Computed values

crystal & space group & system & functional & remark & result & experiment \\
\hline
Rb2PbZnBr6 & C2/m & - & r2SCAN+rVV10 & - & mass density 4.83 g cm⁻³; energy relative to the most stable decomposition products 63 meV per atom; cohesive energy of the solid 2.91 eV atom⁻¹ & - \\
Li$_{2}$SnO$_{3}$ & C2/c, #15 & - & an optimally tuned hybrid with spin-orbit coupling & - & calculated bandgap 5.67 eV & - \\
SrLa$_{3}$ZnNiO$_{8}$ & P4mm, #99 & - & r2SCAN+U & - & atomic volume 13.4 Å3/atom & - \\
Al$_{3}$P$_{2}$As & I-4m2, #119 & - & DFT-PBEsol & - & static relative permittivity 10.9 & - \\
Ti$_{2}$CuIn & I4/mmm, #139 & - & DFT (r2SCAN) & - & electronic density of states near the Fermi level (within about 0.2 eV) 1.161 states/eV per atom; mean Fermi velocity ⟨v$_{F}$⟩ 3.588 10⁵ m/s; direction-averaged ω$_{p}$ 5.361 eV; ħω_p,ab 5.843 eV; unscreened plasma frequency along c 4.236 eV; bulk resistivity × MFP, directional mean 6.987 10⁻¹⁶ Ω m² & - \\
PrCoO$_{3}$ & R-3c, #167 & - & r2SCAN+U & - & mass density 7.50 g cm⁻³; energy relative to the most stable decomposition products -33 meV per atom & PrCoO3 (perovskite, Pnma): density 7.575 g/cm³ (from unit-cell volume) \\
yavapaiite-type KO$_{8}$S$_{2}$Ti & - & - & r2SCAN+U & - & mass density 2.72 g cm⁻³; energy relative to the most stable decomposition products -14 meV per atom & - \\
YScSi$_{3}$ & Cmcm, #63 & - & DFT (r2SCAN) & - & atomic volume 18.6 Å3/atom & - \\
antifluorite Na$_{2}$Te & - & pressurized to 1.5 GPa & DFT (LDA) & - & calculated lowest direct bandgap 2.350 eV & - \\
AlB2-type NbB$_{2}$ & P6/mmm, #191 & (11-20) biaxial strain, ε = +1% & DFT-PBEsol & - & lowest zone-center optical phonon frequency (negative if imaginary) 410.3 cm^-1; dimensionless electron–phonon coupling λ$_{el}$-ph 0.717; electron mean free path at 300 K 7.047 nm & unstrained NbB2 (P6/mmm): electron–phonon coupling constant 0.36 (polycrystal, by McMillan's formula, McMillan formula from calorimetric Tc and Debye temperature) \\
zinc-blende GaSb & F-43m & - & B3LYP & - & calculated bandgap 1.01 eV & band gap 0.75 eV (zincblende, 300 K) \\
NaPdH & P4/mmm, #123 & - & DFT (r2SCAN) & - & atomic volume 13.9 Å3/atom & - \\
K2O2 & I41/acd & - & DFT-PBE & - & total magnetic moment per atom 0.00 μB/atom & - \\
Cs$_{2}$ZrCl$_{6}$ & Fm-3m, #225 & - & DFT-PBE & - & mass density 3.03 g cm⁻³; energy relative to the most stable decomposition products -132 meV per atom; cohesive energy of the solid 3.86 eV atom⁻¹ & density 3.33 g/cm³ (cubic) \\
MnSiP2 & I-42d & - & DFT (r2SCAN) & - & formation enthalpy -0.39 eV atom⁻¹ & - \\
half-Heusler HfCoBi & F-43m, #216 & - & r2SCAN+rVV10 & - & total magnetic moment per atom 0.00 μB/atom & - \\
InSb & - & - & PET-OMAD-S (machine-learned potential) & without LO-TO splitting & highest Γ-point phonon frequency 175 cm^-1 & highest zone-centre phonon 179.5 cm⁻¹ (300 K, THz-TDS and far-FTIR reflectivity) \\
SiC: 4H-SiC with 1 N and 1 H added, structure eb4257 & - & - & PBEsol & - & E − E$_{initial}$ -2.23 eV & - \\
RhCuAl$_{4}$ & I422, #97 & - & DFT-PBEsol & - & G$_{H}$ 37.27 GPa; Young's modulus (Voigt–Reuss–Hill average) 101.8 GPa; elastic stiffness coefficient c$_{11}$ 165.3 GPa; elastic stiffness coefficient c$_{12}$ 134.2 GPa; elastic stiffness coefficient c$_{13}$ 81.68 GPa; elastic stiffness coefficient c$_{33}$ 213.0 GPa & - \\
Li2O & Fm-3m & at 9 GPa & DFT-PBEsol & without LO-TO splitting & highest Γ-point phonon frequency 592 cm^-1 & Li2O (antifluorite, Fm-3m) at ambient pressure: highest zone-centre phonon 520 cm⁻¹ (powder, Raman spectroscopy) \\
HfTaTc & Cmcm, #63 & - & DFT-PBEsol & - & formation enthalpy -0.35 eV atom⁻¹ & - \\
CrNi6As & Fm-3m & - & DFT-PBE & - & maximum on-site magnetic moment 2.31 μ_B; μ_0M_s 0.34 T; absolute spin polarisation at the Fermi level 46 %; energy change from FM to the most stable non-FM ordering 95 meV per magnetic atom & - \\
C$_{6}$H$_{2}$O$_{2}$Cl$_{4}$ & P2$_{1}$/c, #14 & - & r2SCAN+D4 & - & atomic volume 14.4 Å3/atom & - \\
CaCAs$_{2}$ & R-3m, #166 & - & DFT-PBEsol & doubtful & mean clamped-ion dielectric constant 11.26; orientationally averaged refractive index in the long-wavelength limit 3.355 & - \\